{"compound": "MoPt2-type VPt2", "space_group": "Immm", "system": "+1% biaxial strain in the (001) plane", "lab value": "unstrained VPt2 (Immm): volume = 14.39 Å³/atom (diffraction)", "method": "GGA-PBEsol", "volume [Å³ per atom]": 14}
{"compound": "Y2WO6", "space_group": "P212121", "system": "C on O's site, site 4a at 0.18 0.64 0.82", "method": "HSE", "remark": "further charges may be stable", "transition level above valence band (0/-2) [eV]": 3.41, "transition level below conduction band (0/-2) [eV]": 1.58}
{"compound": "Ti6RhTe2", "space_group": "P-62m", "method": "r²SCAN", "formation energy [eV per atom]": -0.5}
{"compound": "Ga3In4P6As", "space_group": "#44", "method": "r²SCAN+SOC", "calculated widest gap near the Fermi level [eV]": 1.159, "calculated gap between filled and empty levels [eV]": 1.159}
{"compound": "ordered GaAs0.875P0.125", "space_group": "#216", "system": "at T = 300 K", "method": "r²SCAN", "median free path (heat carriers) [nm]": 320, "median speed (heat carriers) [km/s]": 2.6, "median lifetime (heat carriers) [ps]": 110}
{"compound": "Cu2F", "space_group": "#166", "method": "optB86b-vdW", "formation energy [eV per atom]": -0.7}
{"compound": "ZnAg2GeSe2S2", "space_group": "#5", "method": "HSE", "electron effective mass [electron masses]": 0.15}
{"compound": "La2Zr2O7", "space_group": "Fd-3m", "system": "O vacancy, site 48f at 0.42 0.12 0.12", "method": "DD-RSH-CAM", "remark": "further charges may be stable", "transition level above valence band (-1/-2) [eV]": 5.67, "transition level below conduction band (-1/-2) [eV]": 1.06}